Calculated properties

[DFT-PBE] HGaO2 (space group Pnnm), on the lattice of HAlO2: calculated smallest direct gap = 4.759 eV; vs experiment: HGaO2 (Pnma): band gap = 5.27 eV (film)
[DFT (r2SCAN)] NiSiP2 (space group I-42d, tetragonal): energy of formation = -0.28 eV/atom
[DFT-PBEsol] Zn3S2Se (space group P3m1, trigonal), +1.2% isotropic strain within the (0001) plane: static permittivity = 9.8
[DFT-PBEsol] Hf3N (space group R-3c): rise of the phonon-limited resistivity with temperature at 300 K = 0.38 % per K
[r2SCAN+rVV10] Rb2MgTiO4 (space group Cc, monoclinic): density = 3.74 g/cm³, energy above competing phases = 41 meV/atom, cohesive energy = 5.20 eV/atom
[PBEsol+DMFT at 600 K] CrB2O4 (space group P2_1/c, monoclinic), double counting: following, kelvin: 600: magnetic ions' share of the states at the poorer edge of the gap by DMFT, taken as 0 if there is no gap or a wide band sets it = 65 %, mean lasting moment of the Cr atoms by DMFT = 3.9 μB
[r2SCAN+U] VAsO4 (space group Cmcm, orthorhombic): calculated band gap = 1.50 eV
[PET-MAD-S 1.6 (machine-learned potential)] rocksalt MgS, P = 5 GPa: mean lattice thermal conductivity at 300 K = 31.03 W/(m K), mean lattice thermal conductivity at 300 K with a single isotope of each element = 33.56 W/(m K)
[r2SCAN+rVV10] Cs4RaNp3O12 (space group Amm2): volume = 19.3 Å³/atom
[DFT-PBE] KIr2S4 (space group P2/m, monoclinic), without spin polarization: density = 5.62 g/cm³, cohesive energy = 4.54 eV/atom, states at Fermi level = 0.87 per eV per atom
[hybrid DFT (HSE06)] SrHgS2 (space group R-3m, rhombohedral): calculated least direct gap = 2.25 eV, density = 6.10 g/cm³, energy above competing phases = 189 meV/atom
[VASP (PBEsol with hybrid band edges)] Ta-doped WS2 (10^20.6 cm⁻³) grown at 1100 °C with an anion share of 0.7: log10 of the holes per cm³ = 20.60, supersaturation = 0.0213 eV
[DFT (r2SCAN)] Ge3SeS2 (space group Cmc2_1, orthorhombic): static permittivity = 14.0
[DFT (r2SCAN)] ScIrH3 (space group Cmcm): energy of formation = -0.65 eV/atom
[PBE+D3(BJ)] HfPtS4 (space group P2/m, monoclinic), atomically thin sheet, 3L (remark: doubtful: the cells may differ in a second way, such as a distortion that only some of them made, so their differences needn't come from the stated change): cleavage energy = 0.35 J/m2
[r2SCAN+rVV10] Zn5Sb2Br4 (space group C2, monoclinic): energy above competing phases = 49 meV/atom
[HSE06@PBE] zincblende ZnO, P = 15 GPa: calculated smallest direct gap = 2.674 eV; vs experiment: ZnO (zinc blende, F-43m) at ambient pressure: band gap = 3.27 eV
[DFT-PBE] MgZnO2(11-20) slab (space group R-3m, rhombohedral), 6.0 Å thin film (remark: doubtful: it includes the strain energy of another functional's geometry): surface energy = 1.94 J/m2
[DFT (r2SCAN)] Cs2Al2As2O7 (space group Imm2, orthorhombic): energy of formation = -2.31 eV/atom
[DFT (r2SCAN)] MgCrNb2O6 (space group R3, rhombohedral): net moment = 0.00 μB/atom
[hybrid DFT (HSE06)] Li4BeN2 (space group Immm): calculated band gap = 1.69 eV
[r2SCAN+rVV10] CIPS (CuInP2S6): energy of formation = -0.45 eV/atom
[DFT-PBEsol] ScCo2Si2 (space group I4/mmm): volume = 13.3 Å³/atom
[DFT (r2SCAN)] KNi4Be2As2 (space group I4/mmm, tetragonal): energy of formation = -0.39 eV/atom